First-principles data

Q: What does HSE give for rock-salt CaO [Fm-3m]?
A: The volume per atom is 13.8 Å³ per atom.
When it is measured, the volume is 13.95 Å³/atom (298 K, diffraction).

Task: estimate the HSEsol result for GaNi2S4 [Fd-3m].
Answer: volume per atom 15.9 Å³ per atom